First-principles data

## TiSi2(001) [Fddd]/hexagonal Zr5Al3C(0001)
r2SCAN+rVV10 results
shortest interatomic distance across the interface: 1.83 Å

## sulphotsumoite (Bi3Te2S)
r2SCAN + SOC results
remark: The undoped crystal's own electrons and holes change the coefficient by 10 μV/K or more up to 10¹⁹ per cm³ at 300 K, up to 10²⁰ at 600 K and up to 10²⁰ at 900 K, and the second set's often at heavier doping and lower temperature too. Those values hang on the gap, and on giving electrons and holes the same relaxation time. r2SCAN usually makes a gap too narrow. HSE06 gives these bands a gap of 0.04 eV
equilibrium electron-hole pair density of the undoped crystal at 300 K: 2e+19 cm⁻³
equilibrium electron-hole pair density of the undoped crystal at 600 K: 8.5e+19 cm⁻³
equilibrium electron-hole pair density of the undoped crystal at 900 K: 1.6e+20 cm⁻³

## RbKFeBr4 (P-1, No. 2)
r2SCAN+U+rVV10 results
separation of the two highest valence bands in the VBM spin channel: 0.00 eV

## Ti3In (P4/mmm, No. 123)
HSE06 results
theoretical E_gap: 0.00 eV

## Eu2YTaO6 (P21/c, No. 14)
r2SCAN shifted to the HSE06 gap results
theoretical absorption threshold measured from the band-gap energy: 0.05 eV
energy at which direct absorption first reaches 10 per micrometre: 2.28 eV
589 nm absorption coefficient due to k-conserving transitions: 0.00 per μm
photovoltaic efficiency limit of a 0.5 μm film from direct optical transitions: 18.4 %

## thortveitite-type nickel diarsenate
r2SCAN+U shifted to the HSE06 gap results
long-wavelength index of refraction: 1.85
high-frequency dielectric constant ε∞: 3.42
RI at 589 nm: 1.88
Δn (long-wavelength limit): 0.018
birefringence Δn at 589 nm: 0.018
Abbe number Vd: 40

## Co6IrPt (P-6m2, No. 187)
r²SCAN results
Co-3d N(EF) per eV per Co atom: 0.79
Ir-5d N(EF) per eV per Ir atom: 0.55
Pt-5d N(EF) per eV per Pt atom: 0.27

## KSbO3-type Bi3Ru3O11
r²SCAN results
magnetic polarization J: 0.037 T
spin polarisation P(EF): -41 %

## LiPr2RhO6 (P21/c, No. 14)
r²SCAN results
formation energy per atom: -2.47 eV/atom

## ordered Ga0.8Al0.2Sb (R3m, No. 160), holes
r2SCAN + SOC results
remark: The undoped crystal's own electrons and holes change the coefficient by 10 μV/K or more up to 10¹⁸ per cm³ at 600 K and up to 10¹⁹ at 900 K, and the second set's often at heavier doping and lower temperature too. Those values, of which some even have their sign reversed, hang on the gap, and on giving electrons and holes the same relaxation time. r2SCAN usually makes a gap too narrow. HSE06 gives these bands a gap of 0.76 eV
peak relaxation-time-normalized power factor at 300 K: 4.1 ×10¹⁰ W/(m K² s)

## Y2AuGe (Amm2, No. 38)
HSE06 results
near-Fermi-level density of states (DOS, window half-width ≈ 0.2 eV): 0.284 states/eV per atom
⟨vF⟩: 4.687 10⁵ m/s

## Ba2GaGeN (P21/m, No. 11)
r2SCAN+rVV10 results
magnitude of CQ(Ge): 21.0 MHz
max. NQR freq. (Ge): 3.46 MHz
electric field gradient Vzz at N: -2.60 ×10²¹ V/m²
asymmetry parameter η of the N EFG tensor: 0.52
magnitude of CQ(N): 1.28 MHz
max. NQR freq. (N): 1.13 MHz

## K2CaCdBi2 (P-4m2, No. 115)
HISS results
highest Γ-point phonon frequency of the simulation cell: 198.6 1/cm

## Mg2Ni3O8 (C2/m), at 300 K
r2SCAN+U results
50% thermal conductivity accumulation frequency at 100 nm grain size: 134 1/cm
90% thermal conductivity accumulation frequency at 100 nm grain size: 282 1/cm

## diindium trioxide (Pbca, No. 61)
r²SCAN results
shear modulus: 71.8 GPa
Young modulus: 190 GPa
Poisson's coefficient ν: 0.32
calculated density: 7.36 g/cc
hydrostatic bulk modulus: 176 GPa
elastic anisotropy (universal index): 0.08
measured: bulk modulus 189 GPa (powder, synchrotron XRD in a diamond anvil cell); In2O3 (bcc, Ia-3): density 7.18 g/cm³; In2O3 (phase not stated): Young's modulus 160.03 GPa (film, 298 K, crystallised by plasma bombardment at -800 V bias, on glass, 30 nm indentation depth, nanoindentation)

## Ta3Ga (P4/mmm)
HSE06 results
near-Fermi-level density of states (DOS, window half-width ≈ 0.2 eV): 0.436 states/eV per atom

## BaNiGe (Pnma, No. 62)
PBEsol+DMFT at 600 K with a fixed double counting, paramagnetic results
paramagnetic DMFT band gap: 0.0 eV
DMFT mass enhancement 1/Z: 1.16
DMFT Sommerfeld coefficient per mole of formula units: 6.2 mJ/(mol K²)
maximum root-mean-square z component of the instantaneous local moment in DMFT: 0.96 μ_B
max. long-lived local moment mz (DMFT, PM phase): 0.07 μ_B

## La2Ni2In (Cmmm, No. 65)
r²SCAN results
CIELAB lightness L*: 80
CIELAB a* (+ red, − green): -2
b* coordinate in CIELAB colour space: 5
chroma in the CIE L*a*b* colour space: 5

## Fe2Co (P-3m1, No. 164)
r2SCAN + SOC results
magnetic anisotropy constant K: 0.12 MJ/m³
anisotropy energy E_ani: 0.0089 meV per magnetic atom
anisotropy field: 0.13 T
hardness parameter κ: 0.16
theoretical maximum energy product: 236 kJ/m³
spin-only saturation magnetization μ₀M_s: 2.45 T
measured: Fe2Co (phase not stated): saturation magnetisation 2.43 T (298 K, saturation induction, approximate composition)

## largely disordered Lu gate electrode on amorphous ZrO2, with 7 interfacial O atoms per nm²
r²SCAN results
remark: a learned potential made the glass; this method failed its lab check
EWF: 3.551 eV

## C8H5NiS5 (P21, No. 4), at 1.5 gigapascals
PBEsol+SOC results
theoretical E_gap: 0.00 eV

## Ca2In2S5 (P-3m1, No. 164), 600 K
r2SCAN+rVV10 results
median vg of heat-carrying phonons along the direction of lowest κ: 1.3 km/s
median phonon scattering time for heat-carrying modes in the direction of poorest heat conduction: 30 ps

## cubic Al(111)/cubic Si(111)
r2SCAN+rVV10 results
shortest interatomic distance across the interface: 2.50 Å
interfacial dipole: -0.576 eV

## YRhAs (Pnma, No. 62)
r²SCAN results
CIELAB lightness L*: 72
CIELAB a* (+ red, − green): -2
b* coordinate in CIELAB colour space: 1
chroma in the CIE L*a*b* colour space: 2